First-principles data

[r2SCAN+rVV10] Te3Se in Cmmm, no. 65: calculated density = 6.55 g/cm^3
[r2SCAN+rVV10] Cs2NbCl5F in I4mm, no. 107: Cs-site Vzz = 3.54 ×10²¹ V/m², (Vxx − Vyy)/Vzz at the Cs site = 0.60, absolute value of the nuclear quadrupole coupling constant of cesium = 0.293 MHz, highest Cs NQR frequency = 0.061 MHz, Nb-site Vzz = 5.15 ×10²¹ V/m², (Vxx − Vyy)/Vzz at the Nb site = 0.00
[r2SCAN+rVV10] PdGaS3 in Pbam, no. 55: calculated density = 4.34 g/cm^3, energy above the lowest-energy combination of other phases = 79 meV atom⁻¹, cohesive energy = 3.87 eV per atom
[r2SCAN] Li4GeTcO6 in C2, no. 5: electron m* (∥ b) = 3.4 m_e, electron effective mass me* at 8° to [10−1] = 5.1 m_e, electron effective mass me* at 8° to [101] = 16 m_e
[r2SCAN] Zr3Pd4As4 in Pm, no. 6: K0 = 134 GPa
[r2SCAN] Zr2WSi2 in P4/mbm, no. 127: absorption cross section per unit volume of a small sphere in water from 400 to 700 nm = 13 μm²/μm³, absorption cross section per unit volume of a small sphere in water from 700 to 1350 nm = 4.3 μm²/μm³
[r2SCAN] Ca3B7C13 in Pmm2, no. 25: calculated density = 2.20 g/cm^3, energy above the lowest-energy combination of other phases = 60 meV atom⁻¹, cohesive energy = 6.70 eV per atom, total DOS at the Fermi energy = 0.16 per eV per atom
[r2SCAN] Ti2InC MAX phase: unscreened plasma energy of the conduction electrons = 3.62 eV, minimum unscreened ħω_p over polarizations = 1.83 eV, lowest-energy plasmon = 15.04 eV, solar absorptance at zero transmittance = 48 %, daylight transmission at 10 nm thickness = 22 %, bandwidth of hyperbolic dispersion = 0.00 eV
[r2SCAN] Ga5Al in I4/mcm, no. 140: Al-site Vzz = 0.64 ×10²¹ V/m², (Vxx − Vyy)/Vzz at the Al site = 0.00, absolute value of the nuclear quadrupole coupling constant of aluminum = 2.26 MHz, highest Al NQR frequency = 0.679 MHz
[r2SCAN0] Ag5IO6 in R-3c, no. 167: calculated E_gap = 2.14 eV [experiment: band gap 1.4 eV (optical)]
[HSE06] pyrite-type PtP2 in Pa-3, no. 205: calculated Eg^dir = 2.12 eV
[r2SCAN] Zr8CuNiGa2 in P422, no. 89 (remark: doubtful: the cell is unstable against strain in DFT): elastic constant C11 = 158.4 GPa, elastic constant C12 = 108.0 GPa, elastic constant C13 = 88.38 GPa, elastic constant C33 = 140.6 GPa, elastic constant C44 = 33.47 GPa
[r2SCAN] Zr5Fe6Al in Immm: magnetic moment at the Al site = -0.11 Bohr magnetons
[r2SCAN+rVV10] Ti2MoTe2S4 in P63/mmc, (0001) surface: E_surf = 0.18 J/m2
[r2SCAN+rVV10] RaPb5S6 in C2/m, no. 12: Ra-site Vzz = -7.02 ×10²¹ V/m², (Vxx − Vyy)/Vzz at the Ra site = 0.10
[HSE06] SiO2 glass, carbon on the silicon site (remark: this method missed its lab check; a learned potential made the glass; HSE06 spreads holes too much in silica; often inside a band): standard deviation over sites of the vertical charge transition level above the VBM, charge -1 to -2 = 0.12 eV
[r2SCAN] NiIrPt in P4/nmm, no. 129: Re(ε) at 633 nm = -22, imaginary part of the dielectric function at 633 nm = 26
[PET-OMat-S (machine-learned potential)] BaCu3O4 in Cmmm, no. 65, (010) biaxial strain, ε = +3%: softest optical mode frequency at q = 0 (negative if unstable) = 85.15 cm⁻¹
[r2SCAN+rVV10] rhombohedral Sb2Te3 in R-3m: magnetic moment = 0.00 μ_B/atom
[r2SCAN] Zn(OH)2 in P212121, no. 19: phonon cutoff frequency = 3444 cm⁻¹, maximum longitudinal phonon frequency at the Gamma point = 3444 cm⁻¹, ⟨ωph⟩ = 885 cm⁻¹, Debye temperature from the mean phonon frequency = 1699 K, width of the largest phonon bandgap = 2072 cm⁻¹, zero-point energy correction = 164.7 meV atom⁻¹
[LDA] CsRbLi3I5 in Cm, no. 8: mh* (harmonic average over directions) = 0.861 m_e
[CHGNet 0.3.0 (machine-learned potential)] Na2GeN2 in I4/mmm, no. 139: softest optical mode frequency at q = 0 (negative if unstable) = -179.1 cm⁻¹
[r2SCAN] Ca2Ag2PbSn3 in Cm, no. 8, P = 0.5 GPa: K0 = 50 GPa
[r2SCAN+rVV10] P213 ZrOS(100) on P42/nmc ZrO2(001): work of separation (WoS) = 2.02 J/m2, shortest interfacial contact distance = 1.98 Å, interface dipole potential = 0.0867 eV
[r2SCAN shifted to the HSE06 gap] Li4BeN2 in R-3m, no. 166: zero-frequency electronic refractive index = 2.03, high-frequency dielectric constant = 4.13, n(589 nm) = 2.12, optical birefringence (λ → ∞) = 0.249, birefringence at a wavelength of 589 nm = 0.295, reciprocal dispersive power = 17
[r2SCAN+U] Ni(SeO3)2 in P21/c, no. 14 (remark: without LO-TO splitting): highest phonon wavenumber at q = 0 (without LO–TO splitting) = 810 cm⁻¹
[r2SCAN] CaLaMg in I4mm, no. 107: lightness (L*) = 83, color coordinate a* = 3, b* = 7, C* value in CIELAB color space = 8
[r2SCAN] CaLa2Ni2 in Cmmm, no. 65: stiffness matrix element C11 = 52.0 GPa, stiffness matrix element C12 = 32.0 GPa, stiffness matrix element C13 = 37.8 GPa, stiffness matrix element C22 = 43.6 GPa, stiffness matrix element C23 = 20.1 GPa, stiffness matrix element C33 = 72.6 GPa
[r2SCAN+rVV10] AgAl3As2Te2 in P-4m2, no. 115: average on-site force constant of Ag = 58 N/m, average on-site force constant of Al = 149 N/m, average on-site force constant of As = 164 N/m, average on-site force constant of Te = 127 N/m
[HSE06] Mg2Cd5S5Se2 in Cm, no. 8, neutral magnesium vacancy (next to 3 S and 1 Se), cell size N_atoms = 28 (remark: doubtful: the moment doesn't fit the electron count, so bands are partly filled on this k-mesh): calculated widest band gap in the vicinity of the Fermi level = 1.206 eV, calculated ε(lowest unoccupied) − ε(highest occupied) = 0.000 eV, total magnetization of the cell = 1 Bohr magnetons, largest on-site spin moment = 0.314 Bohr magnetons
[r2SCAN+U] Ca2VO3 in P-3m1, no. 164, absolute temperature 300 K: intragrain lattice thermal conductivity along a for a grain size of 100 nm = 18 W m-1 K-1, b-axis lattice thermal conductivity of a single 100 nm grain = 18 W m-1 K-1, lattice thermal conductivity along the c axis within a single 100 nm grain = 13 W m-1 K-1
[r2SCAN+rVV10] K2LiCaBr5 in Cmc21: E_above_hull = 5 meV atom⁻¹, cohesive energy = 3.50 eV per atom, calculated density = 3.22 g/cm^3